Computed values

Q: What does r2SCAN+U give for Na2MnP5O15 (P21/m)?
A: The largest spin moment within a sphere is 3.37 μB and the best other order less best altermagnet is -2.9 meV per magnetic atom.

Task: estimate the r2SCAN+rVV10 result for RbCuNpSe₃ (Cmcm, #63).
Answer: largest spin moment within a sphere 3.06 μB

Task: estimate the r2SCAN meta-GGA result for Al2VS4 (C2/m).
Answer: largest spin moment within a sphere 2.31 μB

Task: estimate the r2SCAN meta-GGA result for MnPd14Al (P4/mmm).
Answer: largest spin moment within a sphere 4.18 μB

Q: What does r2SCAN meta-GGA give for BaCuF₄ (Cmc2₁, #36)?
A: The largest spin moment within a sphere is 0.74 μB and the best other order less best altermagnet is -0.8 meV per magnetic atom.

Task: estimate the r2SCAN+U result for Cs₂Np₂O₇ (C2/m, #12).
Answer: largest spin moment within a sphere 0.86 μB

Task: estimate the r2SCAN meta-GGA result for Gd2W4O15 (P-1).
Answer: largest spin moment within a sphere 6.87 μB

Q: What does r2SCAN meta-GGA give for Nb₃Mn₂Al₃ (Immm, #71)?
A: The largest spin moment within a sphere is 3.26 μB.

Task: estimate the r2SCAN meta-GGA result for CaY2Zn (P4mm).
Answer: largest spin moment within a sphere 0.49 μB

Task: estimate the r2SCAN meta-GGA result for Ag₂PdF₈ (C2/m, #12).
Answer: largest spin moment within a sphere 0.50 μB

Task: estimate the r2SCAN meta-GGA result for FeNiSb₄ (P2/m, #10).
Answer: largest spin moment within a sphere 1.44 μB

Q: What does r2SCAN meta-GGA give for Rh₂NiAl (P4/mmm, #123)?
A: The largest spin moment within a sphere is 1.00 μB.

Task: estimate the r2SCAN meta-GGA result for Ti₃Ir₂Ga (P4/mmm, #123).
Answer: largest spin moment within a sphere 0.55 μB

Task: estimate the r2SCAN+rVV10 result for BaMn₂Bi₂ (I4/mmm, #139).
Answer: largest spin moment within a sphere 4.25 μB
Experiment gives it an ordered moment of 3.83 μB (ThCr2Si2-type, single crystal, for Mn, 4 K, single-crystal neutron diffraction).

Task: estimate the r2SCAN meta-GGA result for MnAl₂Ge (Cmcm, #63).
Answer: largest spin moment within a sphere 1.91 μB

Task: estimate the r2SCAN meta-GGA result for Na₂FeSe₂ (Ibam, #72).
Answer: largest spin moment within a sphere 3.33 μB

Task: estimate the r2SCAN meta-GGA result for HfCoB₄ (Cmmm, #65).
Answer: largest spin moment within a sphere 0.43 μB

Q: What does r2SCAN+U give for CaCu(SeO3)2 (C2/c)?
A: The largest spin moment within a sphere is 0.68 μB and the best other order less best altermagnet is -3.8 meV per magnetic atom.

Task: estimate the r2SCAN+rVV10 result for CsMnCmSe3 (Cmcm).
Answer: largest spin moment within a sphere 6.74 μB and best other order less best altermagnet -15 meV per magnetic atom

Task: estimate the r2SCAN meta-GGA result for Ti₄Nb₂Mn (C2/m, #12).
Answer: largest spin moment within a sphere 0.42 μB

Q: What does r2SCAN meta-GGA give for Hf₃Co₂Ga₄ (P6̄, #174)?
A: The largest spin moment within a sphere is 0.85 μB.

Q: What does r2SCAN meta-GGA give for Ni3ZrS3 (R-3)?
A: The largest spin moment within a sphere is 0.52 μB.

Task: estimate the r2SCAN+U result for Li₂CuP₂O₇ (C2/c, #15).
Answer: largest spin moment within a sphere 0.74 μB, mean spin splitting in the top 1 eV of filled states 0.023 eV, mean spin splitting in the bottom 1 eV of empty states 0.009 eV and best other order less best altermagnet 0.0 meV per magnetic atom

Task: estimate the r2SCAN meta-GGA result for Ba8Sr2In (P-1).
Answer: largest spin moment within a sphere 0.17 μB

Q: What does r2SCAN+U give for AgNiInF₆ (P3̄1c, #163)?
A: The largest spin moment within a sphere is 1.75 μB.

Task: estimate the r2SCAN meta-GGA result for EuZn₂Si₂O₇ (Cmcm, #63).
Answer: largest spin moment within a sphere 6.75 μB

Q: What does r2SCAN meta-GGA give for NbFe2Pt3 (P4/mmm)?
A: The largest spin moment within a sphere is 3.32 μB.

Task: estimate the r2SCAN+rVV10 result for Rb2NiMnSe4 (Fddd).
Answer: largest spin moment within a sphere 3.23 μB

Q: What does r2SCAN meta-GGA give for FeZr₆N₄ (Cmcm, #63)?
A: The largest spin moment within a sphere is 1.70 μB.

Q: What does r2SCAN meta-GGA give for Ti₃Nb₄V₂ (P1̄, #2)?
A: The largest spin moment within a sphere is 1.73 μB.

Task: estimate the r2SCAN+rVV10 result for Pu2SeCl2 (R-3m).
Answer: largest spin moment within a sphere 5.06 μB

Q: What does r2SCAN meta-GGA give for VCrPd6 (P4/mmm)?
A: The largest spin moment within a sphere is 3.50 μB.